DFT results

monoclinic Ag₃Mo₅Ni₂ (space group Cm, #8) (at 10 GPa) was studied in r2SCAN+rVV10, where its calculated band gap equals 0.00 eV.
La2YScO6 (space group P-6m2) (-1% uniaxial strain along [0001]) was studied in B3PW91, where its calculated band gap equals 3.41 eV.
RbTbSe2 (space group R-3m) (on the r2SCAN+rVV10 structure) was studied in mTASK (remark: 4f levels left out), where its calculated band gap equals 3.56 eV.
orthorhombic AsRuSb (space group Pmn2₁, #31) was studied in HSE06, where its calculated band gap equals 0.78 eV.
Within HSE06+D3(BJ), monoclinic Al₄SSe₃ (space group Cm, #8) is found to have a calculated band gap of 1.78 eV.
orthorhombic AgGaS₃Zn (space group C222, #21) was studied in HSE06, where its calculated band gap equals 2.08 eV.
rhombohedral F₆SiSr (space group R-3m, #166) was studied in GW (G0W0@r2SCAN), where its calculated band gap equals 12.84 eV.
Within r²SCAN, monoclinic Be₂Se₃Zn (space group Cc, #9) (+3.6% biaxial strain in the (001) plane, other dimensions held) is found to have a calculated band gap of 3.05 eV.
Experiment gives Nb2O7Sr2 (Cmc21) a band gap of 3.9 eV (layered perovskite). Within DD-r2SCANH with spin-orbit coupling, layered perovskite Nb₂O₇Sr₂ (space group Cmc2₁, #36) is found to have a calculated band gap of 5.10 eV.
Ta3W (space group Cmcm) was studied in r²SCAN, where its calculated band gap equals 0.00 eV.
In6GaAsP2Sb4 (space group Cm) was studied in SOGGA, where its calculated band gap equals 0.00 eV.
monoclinic F₄₈Ge₃MnS₈ (space group C2/m, #12) was studied in HSE06, where its calculated band gap equals 5.34 eV.
Within HSE06, triclinic C₁₄H₁₄B₂N₂NiO₈S₄ (space group P-1, #2) is found to have a calculated band gap of 2.31 eV.
monoclinic AlAu₄In (space group P2₁/m, #11) was studied in r²SCAN, where its calculated band gap equals 0.00 eV.
Within HSE06, CdSbO2I (space group P21/m) is found to have a calculated band gap of 2.33 eV.
hexagonal AlGaN₂Sc₄ (space group P-6m2, #187) was studied in LDA, where its calculated band gap equals 0.00 eV.
Cu2ZrS3 (space group P21/m) was studied in r²SCAN, where its calculated band gap equals 0.70 eV.
Within PBEsol+DMFT, monoclinic MoTe₆Ti₂ (space group C2/m, #12) is found to have a calculated band gap of 0.00 eV.
triclinic S₆TiZr (space group P-1, #2) was studied in HSE06+D3(BJ), where its calculated band gap equals 1.48 eV.
monoclinic Al₃Si₃Ta₄ (space group P2/m, #10) (1 + 1 superlattice) was studied in mTASK, where its calculated band gap equals 0.00 eV.
orthorhombic HfMgTi (space group Cmcm, #63) was studied in r²SCAN, where its calculated band gap equals 0.00 eV.
tetragonal BaCaMo₂O₈ (space group I-4, #82) was studied in vdW-DF-C09, where its calculated band gap equals 3.56 eV.
When Cd0.8Zn0.2O (alloy, Fm-3m) is measured, the optical gap is 2.52 eV (film, Optical gap). Within HSE06, rhombohedral Cd₄O₅Zn (space group R3m, #160) is found to have a calculated band gap of 1.06 eV.
Within r²SCAN, monoclinic C₃Cr₄Si₃Ti₂ (space group C2/c, #15) is found to have a calculated band gap of 0.00 eV.